Heat capacity at 300 K: theory against experiment

### CsCl-type CsBr
| source | value | notes |
|---|---|---|
| lab | 51.8 J/(mol K) | heat capacity, 298 K |
| lab | 52.93 J/(mol K) | heat capacity, 298 K |
| lab | 51.76 J/(mol K) | heat capacity, cubic |
| r2SCAN | 53.66 J/(K mol CsBr) | calculated |
| PBEsol | 54.46 J/(K mol CsBr) | calculated |
| LDA | 52.8 J/(K mol CsBr) | calculated |

### cubic Dy2O3
| source | value | notes |
|---|---|---|
| lab | 116.3 J/(mol K) | heat capacity, 298.15 K, evaluated compilation |
| r2SCAN | 103 J/(K mol Dy2O3) | calculated |

### HgSO4 (Pmn21)
| source | value | notes |
|---|---|---|
| lab | 102.2 J/(mol K) | heat capacity, 298.15 K |
| lab | 102.3 J/(mol K) | heat capacity, 298 K |
| PBEsol | 106 J/(K mol HgSO4) | calculated |
| r2SCAN | 103.9 J/(K mol HgSO4) | calculated |
| PET-OMAD-S (machine-learned potential) | 104.9 J/(K mol HgSO4) | calculated |

### C40 NbSi2
| source | value | notes |
|---|---|---|
| lab | 64.6 J/(mol K) | heat capacity, 298.15 K |
| lab | 15.443 cal/(mol K) | heat capacity, 298 K |
| PBEsol | 65.85 J/(K mol NbSi2) | calculated |
| PET-OMAD-S (machine-learned potential) | 66.27 J/(K mol NbSi2) | calculated |